Computed values

Calculations on YZrIr2Al (space group F222) with r²SCAN yield a computed energy gap of 0.0 eV. Calculations on orthorhombic In12 Ni1 O28 V3 (space group Imm2, orthorhombic) with HSE06 yield a computed energy gap of 1.2 eV. With HSE06, we obtain for Rb2PuS3 (space group C2/m) a computed energy gap of 1.6 eV. With r²SCAN, we obtain for Pd3MgCu2 (space group P-3m1) a computed energy gap of 0.0 eV. Calculations on triclinic F6 Li2 V1 (space group P1̄, triclinic) with HSE06 yield a computed energy gap of 2.8 eV. With B3LYP, we obtain for orthorhombic ordered CsNa₀.₅Li₀.₅Te₀.₂₅Se₀.₇₅ (space group Fmm2, orthorhombic) (6 GPa) a computed energy gap of 3.5 eV. With TASK, we obtain for tetragonal Ag1 As1 Ga2 S2 (space group P4̄m2, tetragonal) a computed energy gap of 1.5 eV. Calculations on tetragonal As1 Fr1 Sr1 (space group P4/nmm, tetragonal) with r²SCAN+rVV10 yield a computed energy gap of 1.1 eV. Calculations on EuIr2Si2 (space group I4/mmm) with HSE06 yield a computed energy gap of 0.0 eV. When it is measured, the band gap is 0 eV (a metal, no gap). Calculations on hexagonal Cd1 Te1 (space group P6₃/mmc, hexagonal) with WC yield a computed energy gap of 0.0 eV. In the lab, Cd1 Te1 (F-43m) shows a band gap of 1.56 eV (0 K). Calculations on tetragonal Au1 Fe1 Y2 (space group P4/mmm, tetragonal) with r²SCAN yield a computed energy gap of 0.0 eV. With HSE06, we obtain for tetragonal Cs2 K1 O7 Pa2 (space group I4/mmm, tetragonal) a computed energy gap of 0.1 eV.